First-principles data

When orthorhombic SrZn5 [Cmcm] is calculated with r²SCAN, the spectral reflectance R(λ) at 450 nm is 60 %, the spectral reflectance R(λ) at 550 nm is 63 %, the spectral reflectance R(λ) at 633 nm is 56 % and the spectral reflectance R(λ) at 650 nm is 55 %.
We ran r²SCAN on rhombohedral Ca3Ni7In2 [R-3m] and found that its volume per atom is 16.3 Å³ per atom.
We ran r²SCAN+rVV10 on CsAgSb2Cl8 [P-1] and found that its occupation n_5p per Cs atom is 6.0, its centroid of the occupied Cs 5p PDOS (E_VBM = 0) is -6.86 eV, its occupation n_4d per Ag atom is 9.9, its centroid of the occupied Ag 4d PDOS (E_VBM = 0) is -1.72 eV, its occupation n_5s per Sb atom is 1.9 and its centroid of the occupied Sb 5s PDOS (E_VBM = 0) is -7.81 eV.
When ZrIrIn5 [P4/mmm] is calculated with r²SCAN, the density of electronic states at ε_F is 0.42 per eV per atom.
When trigonal CaAl2Si2O8 [P-3c1] is calculated with r²SCAN, the electron Fröhlich coupling constant is 2.32, the conduction-band polaron binding energy is 171 meV, the electron polaron effective mass is 0.75 m0, the Frohlich coupling strength for holes is 5.78 and the average longitudinal optical (LO) phonon energy is 71 meV.
We ran LDA on the (111) cubic Ca2Rh6B surface [Fm-3m] (9.3 Å thin film) and found that its computed energy gap is 0.00 eV.
We ran r²SCAN with HSE06 band edges on the amorphous Al2O3–crystalline Hf3NbC4 interface, with 7 interfacial O atoms per nm² (remark: a learned potential made the glass; doubtful) and found that its hole Schottky barrier is 4.12 eV.
When monoclinic Ta2Te [C2/m] is calculated with r²SCAN, the resistivity × MFP, worst axis is 39.2 ×10⁻¹⁶ Ω m².
When rhombohedral Au3WSbTe3 [R3m] is calculated with r²SCAN+rVV10, the volume per atom is 29.0 Å³ per atom.
Measurements on NbAs (I41md) find a highest zone-centre phonon of 268 cm⁻¹ (at room temperature, by Raman spectroscopy, on a single crystal). When NbAs [P-6m2] is calculated with r²SCAN (remark: without LO-TO splitting), the maximum zone-center phonon frequency (no LO-TO splitting) is 265 cm^-1.
We ran PET-MAD-S 1.6 (machine-learned potential) on tetragonal SrAg2PbS4 [I-42m] (uniaxial strain ε = +1.5% along [100]) and found that its softest optical mode frequency at q = 0 (negative if unstable) is 53.10 cm^-1.
When rhombohedral Cu3VSSe3 [R3m] is calculated with r²SCAN, the softest optical mode frequency at q = 0 (negative if unstable) is 77.02 cm^-1.
When Fe (bcc, Im-3m) is measured, the saturation magnetisation is 2.14 T. We ran r²SCAN + SOC on A15 Fe [Pm-3n] and found that its spin magnetisation is 2.61 T.
We ran r²SCAN on rhombohedral ScCoNi2Ga4 [R-3m] and found that its Ni–Ga nearest-neighbor distance is 2.43 Å, its Co–Ga nearest-neighbor distance is 2.47 Å and its Sc–Ga nearest-neighbor distance is 2.81 Å.
When triclinic Na2CrCl2F2 [P-1] is calculated with r²SCAN+U, the computed energy gap is 2.19 eV.
When P6/mmm HfB2(0001) on P63/mmc BaNiO3(10-10) is calculated with r²SCAN+rVV10 (remark: this method failed a lab check: work of separation), the work per unit area to separate the interface into two free surfaces is 4.03 J m-2.
We ran WC on a (100) thin film of MgHfZn (approximately 8 Å thick) and found that its work function φ is 2.90 eV.
When rhombohedral MgMoBr6 [R-3] is calculated with r²SCAN, the softest optical mode frequency at q = 0 (negative if unstable) is 67.94 cm^-1.
When tetragonal Ba2OSe [P4/nmm] is calculated with HSE06, the high-frequency dielectric constant ε_∞ is 4.39, the refractive index is 2.10, the birefringence Δn is 0.043, the normal-incidence reflectivity from ε_∞ is 0.125 and the electronic dipole polarizability is 14.7 Å³ per formula unit.
We ran r²SCAN + SOC on monoclinic Sb2Se3 [C2/m] and found that its spin splitting ΔE_VB is 0.00 meV, its k-linear spin-splitting coefficient of the valence band is 0.00 eV Å, its conduction-band spin splitting is 0.00 meV and its k-linear conduction-band spin-splitting coefficient is 0.00 eV Å.
When monoclinic CaPd4Si3 [P21/m] (start: r²SCAN) is calculated with G0W0 from r²SCAN, the excited-electron lifetime at 2 eV from one-shot GW is 6.9 fs, the mean free path for inelastic scattering of 2 eV electrons at the G0W0 level is 4.0 nm, the G0W0 quasiparticle lifetime of holes 2 eV below the Fermi level is 8.4 fs, the inelastic mean free path (IMFP) of 2 eV holes from G₀W₀ is 2.4 nm and the mean free path for inelastic scattering of 5 eV electrons at the G0W0 level is 0.7 nm.
We ran r²SCAN on rhombohedral Y4AgAu2 [R-3m] and found that its CIELAB lightness L* is 72, its color coordinate a* is 5, its b* value is 17 and its chroma C* is 18.
When a-Si0.74Mg0.2P0.06O1.83 is calculated with r²SCAN+rVV10 (remark: a learned potential made the glass; the cells have voids), the minimum thermal conductivity at 300 K (Cahill-Pohl model) is 1.0 W/mK, the κ_min (Cahill-Pohl, high-T limit) is 1.2 W/mK, the longitudinal wave velocity is 5.80 km/s and the transverse sound velocity is 3.47 km/s.
When 121Sb Mössbauer spectroscopy of monoclinic PtSbTe4 [P2/m] is calculated with r²SCAN+rVV10, the antimony isomer shift referenced to InSb is -4.11 mm/s, the e²qQ for Sb is -3.08 mm/s, the electric field gradient V_zz at Sb is 7.02 ×10²¹ V/m² and the quadrupole asymmetry parameter for antimony is 0.78.